Computed values

Task: estimate the DFT (PBEsol) result for Sr2Zn2GeSn (P-6m2) (remark: without LO-TO splitting).
Answer: highest optical phonon frequency at Γ 217 cm-1

Q: What does PET-OMat-S (machine-learned potential) give for Al7NAs6 (No. 160) (remark: without LO-TO splitting)?
A: The highest optical phonon frequency at Γ is 684 cm-1.

Q: What does DFT (r2SCAN) give for ScSbO3 (R3m) (remark: without LO-TO splitting)?
A: The highest optical phonon frequency at Γ is 669 cm-1.

Q: What does DFT (PBEsol) give for Tl2SiCl6 (No. 225) (remark: without LO-TO splitting)?
A: The highest optical phonon frequency at Γ is 413 cm-1.

Task: estimate the DFT (PBEsol) result for CsRbNaYCl6 (No. 216) (biaxially strained by -2.4% in the (001) plane) (remark: without LO-TO splitting).
Answer: highest optical phonon frequency at Γ 306 cm-1

Q: What does hybrid DFT (HSE06) give for Cs2K2ZnAs2 (No. 166) (remark: without LO-TO splitting)?
A: The highest optical phonon frequency at Γ is 317 cm-1.

Task: estimate the DFT (PBEsol) result for CaSnO3 (No. 148) (remark: without LO-TO splitting).
Answer: highest optical phonon frequency at Γ 601 cm-1

Q: What does GFN1-xTB (tight binding) give for BeSe (No. 136) ([001] axis strained uniaxially by -2%) (remark: without LO-TO splitting)?
A: The highest optical phonon frequency at Γ is 621 cm-1.
In experiments on BeSe (F-43m), the highest zone-centre phonon is 501 cm⁻¹ (film, Raman scattering).

Task: estimate the r2SCAN+rVV10 result for KrCl2 (P42/mnm) (remark: without LO-TO splitting).
Answer: highest optical phonon frequency at Γ 532 cm-1

Task: estimate the MACE-MPA-0 (machine-learned potential) result for Pt5Cu4 (No. 139) (remark: without LO-TO splitting).
Answer: highest optical phonon frequency at Γ 183 cm-1

Q: What does DFT (PBEsol) give for InAl4P2As3 (R3m) (remark: without LO-TO splitting)?
A: The highest optical phonon frequency at Γ is 432 cm-1.

Q: What does rVV10 give for As4S3O (No. 1) (ε_biax = +3% in the (001) plane, all other strains zero) (remark: without LO-TO splitting)?
A: The highest optical phonon frequency at Γ is 445 cm-1.

Q: What does DFT (r2SCAN) give for ordered Hg0.5Cd0.5S (No. 8) (at the lattice parameters of HgZnS2) (remark: without LO-TO splitting)?
A: The highest optical phonon frequency at Γ is 359 cm-1.

Task: estimate the DFT (r2SCAN) result for ZnO (biaxially strained by -1.2% in the (10-10) plane) (remark: without LO-TO splitting).
Answer: highest optical phonon frequency at Γ 548 cm-1
Experimentally, ZnO (P63mc) has a highest zone-centre phonon of 552 cm⁻¹ (the silent B1 mode, at 10 K, by inelastic neutron scattering, on a single crystal).

Task: estimate the DFT (PBEsol) result for dhcp Pd ([11-20] axis strained uniaxially by +1.6%) (remark: without LO-TO splitting).
Answer: highest optical phonon frequency at Γ 230 cm-1

Q: What does SevenNet-0 (machine-learned potential) give for RbInO2 (No. 166) (remark: without LO-TO splitting)?
A: The highest optical phonon frequency at Γ is 434 cm-1.

Task: estimate the DFT (PBEsol) result for Mo2WRu3Ni6 (C2/m) (-3.6% biaxial strain in the (001) plane) (remark: without LO-TO splitting).
Answer: highest optical phonon frequency at Γ 308 cm-1

Task: estimate the PET-OMAD-S (machine-learned potential) result for ordered Ga1.5Al0.5AsBi (No. 35) (remark: without LO-TO splitting).
Answer: highest optical phonon frequency at Γ 314 cm-1

Q: What does r2SCAN+rVV10 give for Cu3NbTe2Se2 (No. 35) (remark: without LO-TO splitting)?
A: The highest optical phonon frequency at Γ is 309 cm-1.

Q: What does PET-OMat-S (machine-learned potential) give for GdC2 (No. 15) (remark: without LO-TO splitting)?
A: The highest optical phonon frequency at Γ is 1675 cm-1.

Task: estimate the r2SCAN+rVV10 result for Ba2GeTe2S2 (No. 11) (remark: without LO-TO splitting).
Answer: highest optical phonon frequency at Γ 383 cm-1

Q: What does r2SCAN+D3(BJ) give for ordered ScInSe2.5S0.5 (No. 8) (at the lattice parameters of Y2In2Se5S) (remark: without LO-TO splitting)?
A: The highest optical phonon frequency at Γ is 280 cm-1.

Q: What does r2SCAN+rVV10 give for PtO2(O2) (No. 12) (remark: without LO-TO splitting)?
A: The highest optical phonon frequency at Γ is 1610 cm-1.

Task: estimate the DFT (r2SCAN) result for BaCaIrAgN (Imma) (+1% biaxial strain in the (001) plane, other dimensions held) (remark: without LO-TO splitting).
Answer: highest optical phonon frequency at Γ 796 cm-1

Task: estimate the PBEsol+SOC result for NaSnH (P21/m) (remark: without LO-TO splitting).
Answer: highest optical phonon frequency at Γ 1373 cm-1

Task: estimate the DFT (PBEsol) result for CrFe2Ni9 (No. 123) (remark: without LO-TO splitting).
Answer: highest optical phonon frequency at Γ 290 cm-1

Task: estimate the hybrid DFT (HSE06) result for PtRh4 (No. 87) (remark: without LO-TO splitting).
Answer: highest optical phonon frequency at Γ 213 cm-1

Q: What does r2SCAN+U give for beta-Mo8O23 (remark: without LO-TO splitting)?
A: The highest optical phonon frequency at Γ is 940 cm-1.

Q: What does r2SCAN+rVV10 give for Ba8Bi4H2O (I4/mmm) (remark: has imaginary modes; without LO-TO splitting)?
A: The highest optical phonon frequency at Γ is 851 cm-1.

Q: What does r2SCAN+U give for SrNi2Fe(PO4)3 (Imma) (remark: without LO-TO splitting)?
A: The highest optical phonon frequency at Γ is 1115 cm-1.

Task: estimate the DFT (r2SCAN) result for KLaSSe (R3m) (remark: without LO-TO splitting).
Answer: highest optical phonon frequency at Γ 220 cm-1

Task: estimate the DFT (PBEsol) result for TiS2 (No. 87) (remark: without LO-TO splitting).
Answer: highest optical phonon frequency at Γ 417 cm-1